YInCO (P63mc) by DFT (r2SCAN) → frequency of the lowest Γ-point optical mode (negative values denote imaginary frequencies) 59.01 cm^-1, mean clamped-ion dielectric constant 7.502, polarization-averaged long-wavelength refractive index 2.739
tungsten(IV) selenide (WSe2) (P-6m2), -1.5% biaxial strain in the (0001) plane by rev-vdW-DF2 → volume per atom 20.7 Å³/atom [measured: unstrained WSe2 (P63/mmc): volume = 20.15 Å³/atom (diffraction)]
AgAl2O2(PO4) (C2/c) by r²SCAN + SOC → r2SCAN band gap with spin-orbit coupling 3.25 eV
amorphous Co73B16Mo11 by DFT (r2SCAN) (remark: a learned potential made the glass) → ρ 8.706 g/cm3, average coordination number 12.125, average nearest-neighbor bond length 2.464 Å, formation energy per atom 0.096 eV/atom
CoNiCu2 (R3m) by DFT (r2SCAN) → average DOS within approximately ±0.4 eV of the Fermi level 0.695 states/eV per atom, spin polarization around the Fermi energy -60.11 %, highest spin moment of any atom 1.901 μ_B
CuPS4 (C2/c) by r²SCAN+rVV10 → minimum phosphorus–sulfur bond distance d_min 2.04 Å, minimum copper–sulfur bond distance d_min 2.21 Å
strontium zincate (SrZnO2) (Pnma), at 8 GPa by rigid-ion Morse (force field) → frequency of the lowest Γ-point optical mode (negative values denote imaginary frequencies) 35.21 cm^-1
intermetallic Ti4Pd5Al (Pmmm) by DFT (r2SCAN) → volume per atom 15.2 Å³/atom
intermetallic Co2PtAl3, (110) thin film, about 8 Å thick (on the ordered crystal's own axes), with Ga for the outermost Al by DFT (PBEsol) → net magnetic moment μ 0.15 μ_B/atom
L21 Ni2NbSn by DFT (r2SCAN) → number of 3d electrons per nickel atom in filled states 8.9, occupied Ni 3d band center relative to the Fermi level -2.40 eV, number of 4d electrons per niobium atom in filled states 4.4, occupied Nb 4d band center relative to the Fermi level -3.28 eV, number of 5s electrons per tin atom in filled states 1.3, occupied Sn 5s band center relative to the Fermi level -9.39 eV
CoSbAsO6 (P-31c), at 600 K by r²SCAN+U → lattice contribution to the thermal conductivity parallel to a 6.2 W m⁻¹ K⁻¹, lattice thermal conductivity along [010] 6.2 W m⁻¹ K⁻¹, c-axis lattice thermal conductivity 4.0 W m⁻¹ K⁻¹
potassium cadmium zinc chloride (K2CdZnCl6) (R-3) by r²SCAN+rVV10 → minimum zinc–chlorine bond distance d_min 2.45 Å, minimum cadmium–chlorine bond distance d_min 2.61 Å, minimum potassium–chlorine bond distance d_min 3.10 Å
cesium copper platinum chloride (CsCu2PtCl8) (R-3) by r²SCAN+U+rVV10 → N(E_F) 0.49 per eV per atom
La4As2SeS (Imma) by r²SCAN+rVV10 → occupied As 4p band center relative to the Fermi level -2.57 eV, number of 4p electrons per selenium atom in filled states 4.5, occupied Se 4p band center relative to the Fermi level -4.29 eV, number of 3p electrons per sulfur atom in filled states 4.6, occupied S 3p band center relative to the Fermi level -4.42 eV
Im-3 CoSb3(110) on F-43m GaN(110) by r²SCAN+rVV10 with HSE06 band edges → valence-band edge of CoSb3 above that of GaN 1.93 eV
Ag2SbSeS2 (Cmc21) by r²SCAN+rVV10 → color coordinate L* 59, CIELAB red-green coordinate a* -1, color parameter b* -5, metric chroma C*_ab 5